Simulation summary

[r2SCAN+rVV10] monoclinic Ti4S2Te3Se3 in Pm, no. 6, lattice fixed to that of W4S2Te3Se3: nearest-neighbor distance averaged over all atoms = 2.502 Å, average distance from the Ti site to its 6 nearest neighbors = 2.580 Å
[HSE06+D3] wurtzite AlSb: cell volume per atom = 28.2 Å³ per atom [measured: AlSb (F-43m): volume 28.86 Å³/atom (diffraction)]
[r2SCAN+U] monoclinic Ca2TiReO6 in P2_1/m, no. 11: principal component of the electric field gradient at the titanium site = -0.79 ×10²¹ V/m², (V_xx − V_yy)/V_zz at the Ti site = 0.42, Ti quadrupolar coupling constant C_Q (absolute value) = 4.70 MHz, frequency of the uppermost Ti NQR line = 0.988 MHz, principal component of the electric field gradient at the rhenium site = -3.78 ×10²¹ V/m², (V_xx − V_yy)/V_zz at the Re site = 0.20
[r2SCAN+rVV10] a-C45H22N7Si26 (mass density 2.226 g cm⁻³) (remark: a learned potential made the glass): c_v (harmonic, 100 K) = 0.196 kJ/(kg K), c_v (harmonic, 150 K) = 0.369 kJ/(kg K), c_v (harmonic, 200 K) = 0.538 kJ/(kg K), c_v (harmonic, 250 K) = 0.692 kJ/(kg K), c_v (harmonic, 300 K) = 0.829 kJ/(kg K), c_v (harmonic, 400 K) = 1.05 kJ/(kg K)
[r2SCAN+rVV10 shifted to the HSE06 gap] monoclinic Cs2Ag2PaSe4 in C2/m, no. 12: refractive index (589 nm, nearly ⊥ ab plane) = 2.34, index of refraction for b-polarized light (589 nm) = 2.45, refractive index for 589 nm light polarised at an angle of 8° to the a-axis = 2.51
[r²SCAN] tetragonal LaSc2Ag2 in P4/mbm, no. 127: Drude plasma frequency = 3.27 eV, rms electron group velocity at E_F = 3.78 ×10⁵ m/s, product of resistivity and mean free path = 20.2 ×10⁻¹⁶ Ω m², lowest Drude plasma frequency = 2.60 eV, maximum Drude plasma frequency = 4.29 eV, resistivity scaling figure of merit ρλ for the best axis = 13.4 ×10⁻¹⁶ Ω m²
[r²SCAN] Zr2IrGe2 in P4/mbm: Zr 4d orbital occupancy per atom = 3.1, zirconium 4d band centre (filled states only, Fermi level at zero) = -2.62 eV, Ir 5d orbital occupancy per atom = 8.0, iridium 5d band centre (filled states only, Fermi level at zero) = -3.37 eV, Ge 4s orbital occupancy per atom = 1.3, germanium 4s band centre (filled states only, Fermi level at zero) = -10.05 eV
[r2SCAN+rVV10] rhombohedral Ge2SeS in R3m, no. 160: E_f = -0.25 eV per atom
[r²SCAN] triclinic V2AgO6 in P-1, no. 2, under 8 GPa pressure: magnetization M = 0.02 μB per atom
[r2SCAN with HSE06 band edges] monoclinic Bi2MgO4 in C2/m, no. 12, Mg_Bi defect: E_ZPL (electron capture, initial charge 0) = 2.48 eV, Franck–Condon relaxation energy on electron trapping by the 0 charge state = 1.43 eV, avg. phonon energy (e⁻ capture at q = 0) = 43 meV, lower-bound Huang-Rhys factor for capture of an electron by the defect with charge 0 = 33.0, classical barrier height E_b for radiationless electron capture at defect charge 0 = 0.19 eV, peak photon energy emitted if electron capture by the 0 charge state is radiative = 1.05 eV
[r²SCAN] hexagonal Bi2Ge3O9 in P6_3/m, no. 176: incompressibility = 50 GPa
[r2SCAN+rVV10] BaLaAuS3 in Pnma: principal component of the electric field gradient at the barium site = 2.30 ×10²¹ V/m², (V_xx − V_yy)/V_zz at the Ba site = 0.84, Ba quadrupolar coupling constant C_Q (absolute value) = 13.1 MHz, frequency of the uppermost Ba NQR line = 7.28 MHz, principal component of the electric field gradient at the lanthanum site = 3.87 ×10²¹ V/m², (V_xx − V_yy)/V_zz at the La site = 0.01
[r2SCAN+rVV10 with HSE06 band edges] tetragonal InGaSb2(100) [zincblende (110)]/rhombohedral CaPtF6(01-12) interface: band offset VBM(InGaSb2) − VBM(CaPtF6) = 3.99 eV, band offset CBM(InGaSb2) − CBM(CaPtF6) = -0.55 eV
[r2SCAN+rVV10] tetragonal TiAl(101) deposited on monoclinic YTaO4(001) (remark: this method failed a lab check: work of separation): W_sep = 2.02 J/m2
[r2SCAN with HSE06 band edges] monoclinic Sn(SeO3)2 in P2_1/c, no. 14, V_O defect, Wyckoff 4e, x = 0.28, y = 0.16, z = 0.2: E_ZPL (electron capture, initial charge +1) = 2.86 eV, Franck–Condon relaxation energy on electron trapping by the +1 charge state = 1.25 eV, avg. phonon energy (e⁻ capture at q = +1) = 52 meV, classical barrier height E_b for radiationless electron capture at defect charge +1 = 0.52 eV, peak photon energy emitted if electron capture by the +1 charge state is radiative = 1.61 eV, emission bandwidth at 300 K for electron capture by a center of charge +1 = 0.68 eV
[r²SCAN] monoclinic Ba2Ni2Ga3 in C2/m, no. 12: worst-axis ρ_0λ = 24.9 ×10⁻¹⁶ Ω m²